{"compound": "rhombohedral CdCl2", "space_group": "R-3m, rhombohedral", "system": "at 1.5 gigapascals", "method": "PBE+D3(BJ)", "mean atomic volume [Å3/atom]": 23.7, "experiment": "CdCl2 (R-3m) at ambient pressure: volume 24.94 Å³/atom (diffraction)"}
{"compound": "TaWNb2", "space_group": "Fm-3m", "method": "r²SCAN", "mean atomic volume [Å3/atom]": 17.3}
{"compound": "orthorhombic NbAsO4", "space_group": "Pna21, orthorhombic", "method": "r²SCAN", "mean atomic volume [Å3/atom]": 13.4}
{"compound": "monoclinic AgWO3(OH)·H2O", "space_group": "P21, monoclinic", "method": "r²SCAN", "mean atomic volume [Å3/atom]": 10.5}
{"compound": "rhombohedral Ba2NCl", "space_group": "R-3m, rhombohedral", "method": "SevenNet-l3i5 (machine-learned potential)", "mean atomic volume [Å3/atom]": 28.7}
{"compound": "orthorhombic RhCaGe", "space_group": "Pnma, orthorhombic", "method": "r²SCAN", "mean atomic volume [Å3/atom]": 18.9}
{"compound": "3C-AlN", "method": "PBEsol", "mean atomic volume [Å3/atom]": 10.5, "experiment": "AlN (P63mc): volume 10.43 Å³/atom (diffraction)"}
{"compound": "antiperovskite CdCNi3", "space_group": "Pm-3m, cubic", "method": "PET-OMAD-S (machine-learned potential)", "mean atomic volume [Å3/atom]": 11.0}